DFT results

[VASP (PBE+U)] arsenic in Al32Ga4N36: trap energy ET − EV = 0.7919 eV, hole capture barrier = 0.127 eV, temperature position of the DLTS peak = 402 K, Cn,rad = 5.47 10⁻¹³ cm³/s
[PBEsol+D3(BJ)] BiSbTe3 [R3m], sheet, 1 layer (remark: doubtful: it includes the strain energy of another functional's geometry): cleavage energy Ecl = 0.72 J m⁻²
[a learned potential, on a structure that the potential relaxed and DFT didn't] ScCuSiP [P4/nmm]: MLIP-relaxed volume (no DFT relaxation) = 15.14 Å^3/atom, E_f (MLIP energy and geometry, not DFT-relaxed) = -0.663 eV/atom, machine-learned force field energy above the hull of competing phases (MLFF-optimised geometry, not optimised by DFT) = 176 meV/atom
[r2SCAN+U+rVV10] Cs2MoCl6 [Fm-3m]: ρ_calc = 3.60 g cm⁻³, energy relative to the most stable decomposition products = -61 meV/atom
[r2SCAN+rVV10] Pb(OH)2 [Fdd2]: energy relative to the most stable decomposition products = 37 meV/atom
[r²SCAN] WMo2N3 [P-6m2], (11-20) biaxial strain, ε∥ = +2%, ε⊥ = 0: avg. NN distance rNN = 2.194 Å, shortest center-to-vertex distance in the Mo coordination polyhedron = 2.189 Å, d_max from Mo to its first coordination shell = 2.247 Å
[r²SCAN] NiCuAl [P3m1]: elastic constant C13 = 93.36 GPa, elastic constant C33 = 308.8 GPa, elastic constant C44 = 57.76 GPa, Drude plasma energy ħω_p averaged over directions = 6.022 eV, in-plane Drude plasma frequency = 5.452 eV, Drude ħω_p (c-axis component) = 7.025 eV
[PBE+D3(BJ)] Ag2ZnIn2S5 [P3m1]: calculated bandgap = 0.00 eV
[r2SCAN+rVV10] TlSbS2 [P2_1/c]: electron effective mass = 0.38 m_e
[LDA] CdTe, ε_biax = +0.5% in the (001) plane: mean atomic volume = 32.7 Å^3/atom [expt.: unstrained CdTe (F-43m): volume 34.01 Å³/atom (diffraction)]
[GGA-PBEsol] wurtzite CdS [P6_3mc], ε_biax = -1% in the (0001) plane (remark: without LO-TO splitting): highest phonon wavenumber at q = 0 (without LO–TO splitting) = 301 cm^-1 [expt.: CdS (F-43m): highest zone-centre phonon 246 cm⁻¹ (film, 4.1 nm, 100 K, in situ resonant Raman)]
[r2SCAN+D3(BJ)] Zn2SSe [P-4m2], ε_biax = +1.5% in the (001) plane: mean atomic volume = 20.9 Å^3/atom